1. iridarsenite (IrAs2): DFT (PBE) V/N 18.1 A^3/atom [measured: volume = 17.34 Å³/atom (diffraction)]
2. Cr3Ge0.75Ir0.25 [Pm-3n], random alloy: r2SCAN meta-GGA V/N 13.2 A^3/atom
3. CH5NO2 [Pc], at 2 GPa: r2SCAN+D3(BJ) V/N 7.7 A^3/atom
4. tetragonal BaSnN2 [P4/nmm]: r2SCAN meta-GGA V/N 17.9 A^3/atom
5. monoclinic ZrTeS2 [P21/m]: r2SCAN+rVV10 V/N 23.3 A^3/atom
6. monoclinic NaLu(SO4)2 [P21/m]: r2SCAN meta-GGA V/N 12.4 A^3/atom
7. trigonal CsRb2At3 [P-3m1]: r2SCAN+rVV10 V/N 54.6 A^3/atom
8. In4AsPSb2 [Cm]: r2SCAN+SOC V/N 30.9 A^3/atom
9. rhombohedral ThUC2 [R-3m]: r2SCAN meta-GGA V/N 16.9 A^3/atom
10. Sc2In2Al3N7 [Cm]: DFT (PBEsol) V/N 10.5 A^3/atom
11. monoclinic Ga2S5 [C2/m]: r2SCAN+D3(BJ) V/N 21.3 A^3/atom
12. rhombohedral K2SrBe2F8 [R-3m]: r2SCAN meta-GGA V/N 13.1 A^3/atom
13. trigonal B5Al3P5As3 [P3m1]: PET-OMAD-S (machine-learned potential) V/N 15.3 A^3/atom
14. tetragonal PbMoO4 [I41/a], at 16 GPa: DFT (PBEsol) V/N 12.5 A^3/atom [measured: PbMoO4 (I41/a) at ambient pressure: volume = 14.90 Å³/atom (diffraction)]
15. tetragonal YZr2Nb [P4/mmm]: r2SCAN meta-GGA V/N 24.1 A^3/atom
16. monoclinic Na2GeS3 [P21/c]: r2SCAN meta-GGA V/N 23.4 A^3/atom